DFT results

[r²SCAN] Y3InH4 (P4/mmm): room-temperature resistivity = 22.1 μΩ-cm
[r²SCAN] La3GaBr3 (Pm-3m): room-temperature resistivity = 35.2 μΩ-cm
[GGA-PBEsol] Ti3CdN (Pm-3m): room-temperature resistivity = 53.6 μΩ-cm
[r²SCAN] CsCl-type RuAl, at a pressure of 2.5 GPa: room-temperature resistivity = 6.6 μΩ-cm; vs experimental value: RuAl (Pm-3m) at ambient pressure: resistivity = 14.3 μΩ cm (polycrystal, 300 K, van der Pauw)
[GGA-PBEsol] RbLa3Te4 (R-3m): room-temperature resistivity = 77.1 μΩ-cm
[GGA-PBEsol] Zr2B2S (P63/mmc): room-temperature resistivity = 9.7 μΩ-cm
[r²SCAN] Na2PtH2 (Immm): room-temperature resistivity = 35.6 μΩ-cm
[GGA-PBEsol] AgPdSn2 (P-3m1): room-temperature resistivity = 11.6 μΩ-cm
[GGA-PBEsol] L12 ScAl3 (Pm-3m), -1.5% (110) biaxial strain: room-temperature resistivity = 6.0 μΩ-cm
[GGA-PBEsol] NaSrCu2P2 (P-3m1): room-temperature resistivity = 13.5 μΩ-cm
[r²SCAN] TaGeSi (I4mm): room-temperature resistivity = 10.1 μΩ-cm; vs experimental value: TaGeSi (P6222): resistivity = 60 μΩ cm (298 K)
[r²SCAN] B2 MgAg (Pm-3m): room-temperature resistivity = 3.8 μΩ-cm; vs experimental value: resistivity = 4.873 μΩ cm
[GGA-PBEsol] SrGe2 (P-3m1): room-temperature resistivity = 47.1 μΩ-cm
[GGA-PBEsol] VW2MoC4 (Pmm2): room-temperature resistivity = 22.1 μΩ-cm
[GGA-PBEsol] Hf2TcIr (Fm-3m): room-temperature resistivity = 6.8 μΩ-cm
[r²SCAN] TaWN2 (Imm2): room-temperature resistivity = 25.7 μΩ-cm
[GGA-PBEsol] HfZr2N3 (I4/mmm): room-temperature resistivity = 13.4 μΩ-cm
[GGA-PBEsol] body-centered cubic Li, -4.5% (001) biaxial strain: room-temperature resistivity = 10.6 μΩ-cm; vs experimental value: unstrained Li (Im-3m): resistivity = 9.28 μΩ cm (polycrystal, 293 K, handbook value)
[r²SCAN] Sc2GeS (I41/amd): room-temperature resistivity = 25.4 μΩ-cm
[r²SCAN] AlB2-type NbB2 (P6/mmm): room-temperature resistivity = 10.0 μΩ-cm; vs experimental value: resistivity = 12 μΩ cm (C32, hexagonal)
[GGA-PBEsol] NiAs-type PtSn (P63/mmc): room-temperature resistivity = 7.6 μΩ-cm
[GGA-PBEsol] Cu3Au-type InPt3: room-temperature resistivity = 20.0 μΩ-cm
[r²SCAN] YbSnGe (Cmcm): room-temperature resistivity = 23.7 μΩ-cm
[GGA-PBEsol] PbTaSe2 (P-6m2): room-temperature resistivity = 40.6 μΩ-cm
[GGA-PBEsol] V (Im-3m), +0.75% biaxial strain in the (110) plane: room-temperature resistivity = 24.3 μΩ-cm; vs experimental value: unstrained V (bcc, Im-3m): resistivity = 20 μΩ cm (298 K)
[r²SCAN] Lu3AlN (Pm-3m): room-temperature resistivity = 24.2 μΩ-cm
[GGA-PBEsol] rock-salt HfC (Fm-3m), +3% uniaxial strain along [001]: room-temperature resistivity = 15.0 μΩ-cm; vs experimental value: unstrained HfC (Fm-3m): resistivity = 37 μΩ cm (298 K)
[r²SCAN] NiGaSi (F-43m): room-temperature resistivity = 7.4 μΩ-cm
[GGA-PBEsol] niccolite (NiAs), +2% (0001) biaxial strain, out-of-plane dimension fixed: room-temperature resistivity = 19.7 μΩ-cm; vs experimental value: unstrained NiAs (niccolite, P63/mmc): resistivity = 200 μΩ cm (natural mineral sample)
[r²SCAN] rock-salt ScP (Fm-3m), at a pressure of 8 GPa: room-temperature resistivity = 10.9 μΩ-cm
[r²SCAN] ThCr2Si2-type BaRu2As2 (I4/mmm): room-temperature resistivity = 28.5 μΩ-cm; vs experimental value: resistivity = 170 μΩ cm (polycrystal, 310 K, DC four-probe)
[GGA-PBEsol] Ru2Ir (P-3m1): room-temperature resistivity = 8.0 μΩ-cm